Simulation summary

Crystal, Symmetry, Method, 300 K volume [Å³ per atom], Crystal density (300 K) [g/cm3], Static-lattice bulk modulus [GPa], Inverse compressibility at 0 K [GPa], Inverse compressibility at 300 K [GPa], Isobaric heat capacity at 300 K [J/(mol K)], measured
Hf1 Ni1 Si1, Pnma, DFT-r2SCAN, 14.55, 10.09, 183, 180, 177, 68.4, -
Ca2 Mn3 O8, C2/m, r2SCAN+U, 11.66, 4.08, 143, 138, 137, 239, "volume 11.53 Å³/atom (diffraction), bulk modulus 130 GPa (monoclinic layered, 120 K, high-pressure neutron powder diffraction)"
Ge3 Ta5, I4/mcm, DFT-r2SCAN, 16.59, 14.04, 208, 206, 202, 193.6, -
strontium dialuminate (SrAl4O7), C2/c, DFT-r2SCAN, 13.20, 3.22, 113, 111, 110, 202, "volume 13.03 Å³/atom (diffraction); SrAl4O7 (β, orthorhombic, Cmme): density 4.84 g/cm³ (single crystal, X-ray density, phase prepared at high pressure)"
Cd2 Cu1 Ga1 Te4, I-42m, r2SCAN+rVV10, 30.81, 5.85, 49, 48, 47, 194.4, -
wurtzite magnesium selenide (MgSe), P63mc, r2SCAN+rVV10, 26.24, 3.27, 51, 50, 50, 46.0, "MgSe (Fm-3m): bulk modulus 62.8 GPa (powder, energy-dispersive X-ray diffraction under pressure); MgSe (cubic): density 4.2 g/cm³; MgSe (rock salt, Fm-3m): heat capacity 47.98 J/(mol K) (298 K)"
ditantalum silicide (Ta2Si), I4/mcm, DFT-r2SCAN, 16.11, 13.40, 228, 226, 224, 68.4, "density 13.54 g/cm³ (tetragonal, X-ray density)"
N3 Nb1 Sr2, C2/c, DFT-r2SCAN, 17.90, 4.80, 77, 75, 73, 123.0, -